Simulation summary

DFT-r2SCAN predicts that monoclinic CoRh₂Pt₃ [P2₁/m] has an energy above hull of 24 meV/atom, a cohesive energy of 5.51 eV/atom, a states at Fermi level of 0.93 per eV per atom, an unenhanced Sommerfeld coefficient of 13.08 mJ/(mol K²), a density of 16.48 g/cm³ and a formation energy with spin-orbit coupling of -0.062 eV/atom.

DFT-r2SCAN gives trigonal Ca₁₀(AsO₄)₆Se [P3̄] a vibrational entropy (50 K) of 66 J/(mol K), a vibrational entropy (100 K) of 242 J/(mol K), a vibrational entropy (200 K) of 594 J/(mol K), a vibrational entropy (298 K) of 877 J/(mol K), a vibrational entropy (600 K) of 1484 J/(mol K) and a vibrational entropy (1000 K) of 1976 J/(mol K).

DFT-r2SCAN gives delta-Ti₃Hg [Pm3̄m] an energy above hull of 35 meV/atom, a cohesive energy of 3.74 eV/atom, a states at Fermi level of 0.60 per eV per atom, an unenhanced Sommerfeld coefficient of 5.64 mJ/(mol K²), a density of 7.94 g/cm³ and a formation energy with spin-orbit coupling of -0.158 eV/atom.

DFT-r2SCAN predicts that Cd2V2O7 [C2/m] has an isochoric heat capacity (50 K) of 50 J/(mol K), an isochoric heat capacity (100 K) of 107 J/(mol K), an isochoric heat capacity (200 K) of 174 J/(mol K), an isochoric heat capacity (298 K) of 208 J/(mol K), an isochoric heat capacity (600 K) of 251 J/(mol K) and an isochoric heat capacity (1000 K) of 265 J/(mol K). In the lab, it shows a heat capacity of 223 J/(mol K) (320 K, differential scanning calorimetry).

DFT-r2SCAN gives tetragonal Mg₈Al [I4/mmm] an energy above hull of 21 meV/atom, a cohesive energy of 1.90 eV/atom, a states at Fermi level of 0.36 per eV per atom, an unenhanced Sommerfeld coefficient of 7.56 mJ/(mol K²) and a density of 1.87 g/cm³.

DFT-r2SCAN predicts that IrAuSn2 [P-3m1] has an energy above hull of 4 meV/atom, a cohesive energy of 4.49 eV/atom, a states at Fermi level of 0.38 per eV per atom, an unenhanced Sommerfeld coefficient of 3.60 mJ/(mol K²), a density of 12.41 g/cm³ and a formation energy with spin-orbit coupling of -0.214 eV/atom.

DFT-r2SCAN gives monoclinic LaScMn₂Si₂C [Cm] an energy above hull of 110 meV/atom, a cohesive energy of 5.00 eV/atom, a states at Fermi level of 0.37 per eV per atom, an unenhanced Sommerfeld coefficient of 6.09 mJ/(mol K²) and a density of 5.11 g/cm³.

DFT-r2SCAN gives tetragonal Nb₂Si [I4/mcm] a lowest optical phonon at the zone centre (negative if imaginary) of 142.1 cm⁻¹, a mean linear thermal expansion coefficient at 300 K of 5.624 10⁻⁶/K, a mean Grüneisen parameter at 300 K of 1.481, a heat capacity at constant pressure at 300 K of 67.92 J/(mol K) and an entropy at 298.15 K of 76.92 J/(mol K).

DFT-r2SCAN gives monoclinic Li₂Cu₂PuSe₄ [C2/m] an energy above hull of 21 meV/atom, a cohesive energy of 3.77 eV/atom, a states at Fermi level of 0.31 per eV per atom, an unenhanced Sommerfeld coefficient of 6.48 mJ/(mol K²), a density of 6.22 g/cm³ and a formation energy with spin-orbit coupling of -1.070 eV/atom.

PET-OMAD-S (machine-learned potential) gives half-Heusler HfCoBi a lowest optical phonon at the zone centre (negative if imaginary) of 151.5 cm⁻¹, a mean linear thermal expansion coefficient at 300 K of 8.359 10⁻⁶/K, a mean Grüneisen parameter at 300 K of 1.576, a heat capacity at constant pressure at 300 K of 72.06 J/(mol K) and an entropy at 298.15 K of 107.52 J/(mol K).

PBEsol+DMFT predicts that a (111)-oriented surface of cubic Sc₂Ni₆B [Fm3̄m] (4.3 Å thick film) has an electronic heat capacity coefficient γ of 7.362 mJ/(mol K²).

DFT-r2SCAN gives Pd8ZnP2 [C2/m] an energy above hull of 29 meV/atom, a cohesive energy of 4.21 eV/atom, a states at Fermi level of 0.32 per eV per atom, an unenhanced Sommerfeld coefficient of 8.4 mJ/(mol K²) and a density of 10.02 g/cm³.